When C2H8N10O4 (P21/c) is calculated with r2SCAN+rVV10, the calculated band gap is 3.83 eV. When orthorhombic SiSe2 (Ibam) is calculated with rev-vdW-DF2, the calculated band gap is 1.44 eV. Experimentally, SiSe2 (phase not stated) has a band gap of 2.4 eV. When P2 S6 Tl1 Y1 (#4) is calculated with HSE, the calculated band gap is 2.98 eV. When As2 Pt1 Rb2 S6 (#147) is calculated with HSE, the calculated band gap is 1.63 eV. When Sn3V3C4Ge2 (Pmm2) is calculated with r²SCAN, the calculated band gap is 0.00 eV. When Cl3 Er2 N1 (#12) is calculated with HSE (remark: 4f levels left out), the calculated band gap is 3.06 eV. We ran HSE on Al4 In2 O9 (#165) and found that its calculated band gap is 5.13 eV. We ran HSE on Sc3Ga2N5 (I-4m2) (-1.2% biaxial strain in the (001) plane) and found that its calculated band gap is 3.11 eV. When CsRbGeOS2 (C2/m) is calculated with HSE, the calculated band gap is 4.07 eV. When sodium cuprate(III) (NaCuO₂) (#12) (permittivity: HSE06) is calculated with an optimally tuned hybrid with spin-orbit coupling and HSE06's permittivity, the calculated band gap is 2.75 eV. We ran r2SCAN+D3(BJ) on carbon disulphide (CS₂) (#62) and found that its calculated band gap is 3.08 eV. We ran HSE on zinc(II) selenide (ZnSe) and found that its calculated band gap is 2.44 eV. In the lab, it shows a band gap of 2.7 eV (p-type). We ran GGA-PBEsol on AgCu (Cmmm) and found that its calculated band gap is 0.00 eV. We ran SOGGA11 on lithium ruthenate (Li₂RuO₃) (#12) (C2 order with 50% unlike pairs) and found that its calculated band gap is 0.00 eV. In the lab, Li2RuO3 (monoclinic dimerized honeycomb (valence bond crystal), P21/m) shows a band gap of 0.11 eV (single crystal, 300 K, infrared reflectance with Tauc-Lorentz fit). When Ga2 O4 Sc1 (#12) is calculated with HSE, the calculated band gap is 4.13 eV. We ran HSE on Mg2 Mn1 Se3 (#44) and found that its calculated band gap is 3.39 eV. When O8 S2 Sc1 Tl1 (#164) is calculated with r²SCAN, the calculated band gap is 4.75 eV. When La3 S8 Tl3 Zr1 (#166) is calculated with HSE, the calculated band gap is 1.92 eV. When TeO3 (R-3c) (-1% biaxial strain in the (0001) plane) is calculated with GGA-PBEsol, the calculated band gap is 1.32 eV. When unstrained TeO3 (VF3-type rhombohedral (phase I, beta-TeO3), R-3c) is measured, the band gap is 3.25 eV (powder). We ran HSE on a (110)-oriented Al1 In1 Pd2 surface (#123) (4.3 Å film) and found that its calculated band gap is 0.00 eV. When a (110)-oriented Al1 Co1 Hf1 Ru1 surface (#216) (6.5 Å film) is calculated with GGA-PBEsol, the calculated band gap is 0.00 eV. When Bi1 O4 Pt2 (#88) is calculated with HSE, the calculated band gap is 0.00 eV. We ran HSE on Mg2 O3 Zn1 (#164) and found that its calculated band gap is 4.99 eV. We ran HSE06+D3 on In1 Sn3 (#122) and found that its calculated band gap is 0.00 eV. When Sr8Co3Ru (Pm-3m) is calculated with HSE, the calculated band gap is 0.00 eV. We ran r²SCAN on La2 Pd4 Sb1 Sn3 (#115) and found that its calculated band gap is 0.00 eV. When Cd1 Ni4 Sc1 (#216) (on the lattice of ScMnNi4) is calculated with r2SCAN+rVV10, the calculated band gap is 0.00 eV. When Ca1 Ir8 Sr3 (#160) is calculated with HSE, the calculated band gap is 0.00 eV. When Ba1 Ge1 Mg1 Se4 (#11) is calculated with HSE, the calculated band gap is 2.06 eV. We ran GGA-PBEsol on Y4AlGaSn4 (Pmmm) (1 + 1 superlattice) and found that its calculated band gap is 0.00 eV. When Ti1 V15 (#221) (on the lattice of TiNb15) is calculated with r²SCAN (remark: doubtful), the calculated band gap is 0.00 eV. We ran r²SCAN on In1 O4 Rh1 Zn1 (#74) and found that its calculated band gap is 1.11 eV.